r2SCAN run on TiVAl₆ (P4/mmm) finished: shear modulus μ = 106 GPa, modulus of elasticity in tension = 247 GPa
HSE06 run on CeZr₂N₄ (R3̄m) finished: calculated band gap = 2.19 eV
PBE run on BaSrCl₄ (P4/mmm) finished: effective mass of electrons = 0.49 m0
r2SCAN run on KInP₂S₇ (C2) finished: volume = 25.6 Å³ per atom [measured: volume = 24.74 Å³/atom (diffraction)]
r2SCAN run on Li₄Sr (I4/mmm) finished: volume = 28.9 Å³ per atom
r2SCAN+rVV10 run on NaLaSe₂ (R3̄m) finished: mass per unit volume = 4.74 g cm⁻³, energy above the convex hull of competing phases = -44 meV atom⁻¹, cohesive energy per atom = 4.70 eV per atom
r2SCAN run on Sr₂AlSbO₆ (P4/mmm) finished: calculated band gap = 2.45 eV
r2SCAN+rVV10, from the optical spectrum run on Ta₃Si₂N₆ (P3̄m1) finished: Drude plasma frequency = 1.62 eV
r2SCAN+rVV10 run on Li2PbO3 (C2/m) finished: mass per unit volume = 6.98 g cm⁻³, energy above the convex hull of competing phases = 9 meV atom⁻¹, cohesive energy per atom = 4.10 eV per atom
r2SCAN run on CdZnTe₂ (R3m) finished: volume = 31.8 Å³ per atom
HSE06 run on IrSb₃ (Im3̄) finished: calculated band gap = 0.68 eV
SevenNet-0 (machine-learned potential) run on CaCN₂ (R3̄m), +1% (0001) biaxial strain, out-of-plane dimension fixed finished: strain energy E_s = 1.254 meV atom⁻¹, average in-plane stress (tensile positive) = 1.306 GPa
r2SCAN run on Si (P6₁22) finished: incompressibility = 86 GPa [measured: Si (cubic, Fd-3m): bulk modulus = 100 GPa]
r2SCAN+rVV10 run on TlFeS₂ (P4₂/mmc) finished: hole effective mass in the heaviest direction = 14.16 m0, energy separation between the highest and second-highest valence bands at the VBM k-point = 0.01 eV, minimum interband spacing to the next-higher band over near-edge electron states = 0.00 eV, minimum splitting between the top two valence bands near the VBM = 0.00 eV
LDA run on InGaS₂ (R3m), 2D sheet, 3-layer slab finished: cleavage energy E_cl = 0.20 J/m²
r2SCAN run on Mg4NiS5 (P-3m1) finished: mass per unit volume = 3.10 g cm⁻³, cohesive energy per atom = 4.03 eV per atom
PW91 run on InSe, sheet, +0.75% biaxial strain in its plane finished: hole conductivity effective mass (directional harmonic mean) = 3.767 m0
PBE run on PO₂ (C2) finished: calculated minimum direct band gap = 5.09 eV
r2SCAN run on B2 RhY (Pm3̄m) (remark: doubtful) finished: DOS near E_F (about ±0.2 eV) = 0.356 states/eV per atom, mean Fermi velocity ⟨v_F⟩ = 4.173 10⁵ m/s
r2SCAN+rVV10 run on Ca₃H₂F₄ (P3̄m1) finished: mass per unit volume = 2.77 g cm⁻³, energy above the convex hull of competing phases = 17 meV atom⁻¹, cohesive energy per atom = 4.73 eV per atom
r2SCAN run on Sr₂CdAs₂ (Pmmn) finished: effective mass of electrons = 0.28 m0
r2SCAN run on ZnTe–CdTe alloy (10% CdTe) doped with As to 10^18.2 cm⁻³ and grown at 800 °C at anion share 0.4 finished: log10 of the p-type carrier density in 1/cm³ = 18.11, supersaturation of the dopant = -0.797 eV
SevenNet-0 (machine-learned potential) run on Sr2ZrNbO6 (P4/mmm) (remark: without LO-TO splitting) finished: ω_max(Γ) = 670 1/cm
r2SCAN run on Cu₆GaAl (P4/mmm) finished: volume = 12.1 Å³ per atom
r2SCAN run on HfTaSb (I4/mmm) finished: mass per unit volume = 12.84 g cm⁻³, energy above the convex hull of competing phases = 10 meV atom⁻¹, cohesive energy per atom = 6.03 eV per atom, electronic density of states at the Fermi level N(E_F) = 0.40 per eV per atom
r2SCAN run on Y₂O₂S (Amm2) finished: volume = 17.7 Å³ per atom
r2SCAN run on ThRu₂Si₂ (I4/mmm) finished: mass per unit volume = 9.43 g cm⁻³, cohesive energy per atom = 6.56 eV per atom, electronic density of states at the Fermi level N(E_F) = 0.45 per eV per atom
HSE06 run on alpha-V₂O₅, (0 1 0) face, 17.3 Å thick film finished: surface electron affinity χ = 5.24 eV [measured: V2O5 (Pmmn): surface electron affinity = 6.46 eV]
PBE run on PaPt (Pm-3m) finished: volume = 21.6 Å³ per atom
r2SCAN+U run on LiFeBO3 (P63/m) finished: net magnetic moment μ = 0.00 μ_B/atom
r2SCAN run on ReGa3 (Cmmm) finished: mass per unit volume = 9.03 g cm⁻³, energy above the convex hull of competing phases = 152 meV atom⁻¹, cohesive energy per atom = 4.00 eV per atom, electronic density of states at the Fermi level N(E_F) = 0.35 per eV per atom
WC run on PdAuGaSb (P3m1) finished: formation enthalpy = -0.24 eV per atom